Computed values

LaRh<sub>3</sub>Ir<sub>2</sub> (space group P6/mmm), spin-paired calculation by r2SCAN meta-GGA → volume 17.5 Å3/atom
Li<sub>2</sub>BaSiSe<sub>4</sub> (space group I-42m) by r2SCAN+rVV10 → volume 24.8 Å3/atom
SbPO<sub>2</sub>F<sub>4</sub> (space group P2<sub>1</sub>) by r2SCAN+D4 → volume 14.9 Å3/atom
ZnInGaTe<sub>4</sub> (space group I-4) by r2SCAN+rVV10 → volume 31.7 Å3/atom
KMgAs (space group P63/mmc) by r2SCAN+rVV10 → volume 28.9 Å3/atom
Y2Ag2In (space group I4/mmm) by r2SCAN meta-GGA → volume 23.2 Å3/atom
CdCr<sub>2</sub>Se<sub>4</sub> spinel by r2SCAN+rVV10 → volume 22.2 Å3/atom; vs lab value: volume = 22.12 Å³/atom (diffraction)
ScAuGe (space group P6<sub>3</sub>mc) by PET-OMAD-S (machine-learned potential) → volume 18.2 Å3/atom; vs lab value: volume = 18.34 Å³/atom (diffraction)
Hg3Te2I2 (space group C2) by r2SCAN+rVV10 → volume 35.5 Å3/atom; vs lab value: Hg3Te2I2 (C2/c): volume = 34.77 Å³/atom (diffraction)
Ti<sub>3</sub>Ru<sub>2</sub>Os (space group P-3m1) by TPSS → volume 14.5 Å3/atom
MnW<sub>2</sub>O<sub>4</sub> (space group I4<sub>1</sub>/amd) by r2SCAN+U → volume 12.5 Å3/atom
body-centered cubic Mo by DFT-LDA → volume 15.1 Å3/atom; vs lab value: volume = 15.57 Å³/atom (diffraction)
Ti<sub>3</sub>As<sub>2</sub>Se (space group P6<sub>3</sub>/mmc) by r2SCAN meta-GGA → volume 17.7 Å3/atom
CsCl-type ScPt by PET-OMat-S (machine-learned potential) → volume 18.1 Å3/atom; vs lab value: volume = 17.48 Å³/atom (diffraction)
NaMgAs (space group P6<sub>3</sub>mc) by r2SCAN+rVV10 → volume 21.0 Å3/atom; vs lab value: NaMgAs (P4/nmm): volume = 23.26 Å³/atom (diffraction)
Li<sub>4</sub>Zn<sub>5</sub>Si<sub>3</sub> (space group Amm2) by r2SCAN+rVV10 → volume 14.0 Å3/atom
Li2MgSn (space group F-43m) by r2SCAN+rVV10 → volume 19.2 Å3/atom
LiNiMn<sub>2</sub>F<sub>7</sub> (space group P-1) by r2SCAN+U → volume 11.8 Å3/atom
ordered Sc<sub>0.5</sub>Ga<sub>0.5</sub>N (space group P3m1), +1.5% equibiaxial strain in (0001) by RPBE → volume 13.8 Å3/atom
inverse perovskite La<sub>3</sub>InN by CHGNet 0.3.0 (machine-learned potential) → volume 27.4 Å3/atom; vs lab value: volume = 26.96 Å³/atom (diffraction)
wurtzite MgTe (space group P6<sub>3</sub>mc) by DFT-LDA → volume 32.9 Å3/atom; vs lab value: volume = 32.42 Å³/atom (diffraction)
KCrH<sub>3</sub> (space group P6<sub>3</sub>/mmc) by r2SCAN meta-GGA → volume 14.9 Å3/atom
ZrMoRu<sub>2</sub>P<sub>2</sub> (space group P2<sub>1</sub>/m) by DFT (PBEsol) → volume 14.1 Å3/atom
Pt (space group Fm-3m) by DFT (PBEsol) → volume 15.0 Å3/atom; vs lab value: volume = 15.08 Å³/atom (diffraction)